monoclinic MnCrO4 (manganese chromate) [P2_1/c, #14]; r2SCAN+U; mean Bader charge on manganese atoms: 1.68 e; mean Bader charge on chromium atoms: 2.21 e; mean Bader charge on oxygen atoms: -0.97 e
orthorhombic Sc-Ti-Au compound ScTiAu6 [Pmm2, #25]; r2SCAN; modulus of rigidity (G): 46.3 GPa; elastic modulus (E): 126 GPa; Poisson ratio: 0.36; density: 15.2 g/cc; B: 148 GPa; Ranganathan–Ostoja-Starzewski anisotropy index: 0.39
tetragonal Ba-Zn compound Ba4Zn3 [I4/mmm, #139]; r2SCAN+rVV10; calculated band-gap energy: 0.00 eV
R-3c LaCuO3(10-14) on Ama2 Sr2GeSe4(100), fit 2; r2SCAN+rVV10 with HSE06 band edges (remark: this method failed a lab check: a barrier's change between two metals on one substrate); Schottky barrier to the conduction band: 1.99 eV; Schottky barrier to the valence band: 0.646 eV
tetragonal Ag3Ga3Se8Si [P-4, #81], mobile holes (h⁺); HSE06 with spin–orbit coupling; highest power factor normalised by the relaxation time at room temperature: 12 ×10¹⁰ W/(m K² s); highest power factor normalised by the relaxation time at 600 K: 22 ×10¹⁰ W/(m K² s); highest power factor normalised by the relaxation time at 900 K: 25 ×10¹⁰ W/(m K² s)
CrB-type NiPr; rVV10; lattice parameter a: 3.897 Å; lattice parameter b: 10.734 Å; c-axis length: 4.380 Å [measured: a = 3.831, b = 10.543, c = 4.369 Å (diffraction, on the paper's own axes)]
LiBO2 [I-42d], electrons; HSE06 with spin–orbit coupling; highest power factor normalised by the relaxation time at room temperature: 3.1 ×10¹⁰ W/(m K² s); highest power factor normalised by the relaxation time at 600 K: 8.6 ×10¹⁰ W/(m K² s); highest power factor normalised by the relaxation time at 900 K: 16 ×10¹⁰ W/(m K² s)
monoclinic Pd-Au compound Pd5Au [C2/m, #12]; r2SCAN; average volume per atom: 15.4 Å³ per atom
dimorphite (tetraarsenic trisulfide) [Pnma, #62]; MS2; elastic stiffness coefficient c33: 6.8 GPa; elastic stiffness coefficient c44: 3.3 GPa; elastic stiffness coefficient c66: 2.5 GPa
rhombohedral scandium zirconium nitride Sc3Zr5N8 [R-3m, #166]; r2SCAN; modulus of rigidity (G): 174 GPa; elastic modulus (E): 421 GPa
orthorhombic manganese ruthenium arsenide MnRuAs [Pnma, #62], 99Ru Mössbauer spectroscopy; r2SCAN; ruthenium isomer shift referenced to metallic ruthenium: -0.49 mm/s; electric quadrupole interaction parameter eQV_zz for ruthenium: -0.24 mm/s; principal component of the electric field gradient at the ruthenium site: -3.04 ×10²¹ V/m²
monoclinic barium strontium oxide BaSr4O5 [C2/m, #12], O 1s core electrons, reference: IrO2, in space group 136; r2SCAN; core-electron binding energy (CEBE) measured from the VB top: 527.13 eV; shift in binding energy: -2.87 eV; initial-state core-level shift: -4.30 eV; core-level shift due to final-state effects: 1.44 eV
ScNi2Sn [P63/mmc]; r2SCAN; plasma frequency ωp: 3.34 eV; root mean square (RMS) electron velocity on the Fermi surface: 4.43 ×10⁵ m/s; ρ0λ product: 19.9 ×10⁻¹⁶ Ω m²; smallest intraband plasma frequency: 2.25 eV; Drude plasma energy (maximum over directions): 4.84 eV; ρ0λ along the best axis: 9.87 ×10⁻¹⁶ Ω m²
Ti5MoCo4 [P4/mmm], +1.5% biaxial strain in the (110) plane; EAM (force field); E(ε) − E(0): 4.775 meV atom⁻¹; avg. in-plane stress (+ = tension): 3.333 GPa
trigonal BiO6ScTe [P-31c, #163]; r2SCAN+rVV10; lattice thermal conductivity κa at room temperature from r2SCAN BTE calculations: 4.35 W/m·K; component of the lattice thermal conductivity tensor along b at room temperature (DFT-r2SCAN, BTE): 4.35 W/m·K; lattice thermal conductivity along the c axis at room temperature (BTE, r2SCAN): 3.93 W/m·K; mean free path above which phonons carry half of the heat at room temperature (Boltzmann transport, r²SCAN): 18.5 nm; isotope-pure κph at room temperature, averaged over directions (BTE, r2SCAN): 4.22 W/m·K; four-phonon scattering fraction for heat-carrying modes at room temperature from the Boltzmann transport equation with r2SCAN: 7.1 %
tetragonal Mo-Ni-Pd compound MoNi6Pd [P4/mmm, #123]; r2SCAN; plasma frequency ωp: 2.33 eV; root mean square (RMS) electron velocity on the Fermi surface: 2.06 ×10⁵ m/s; ρ0λ product: 20.7 ×10⁻¹⁶ Ω m²; smallest intraband plasma frequency: 1.76 eV; Drude plasma energy (maximum over directions): 2.57 eV; ρ0λ along the best axis: 17.9 ×10⁻¹⁶ Ω m²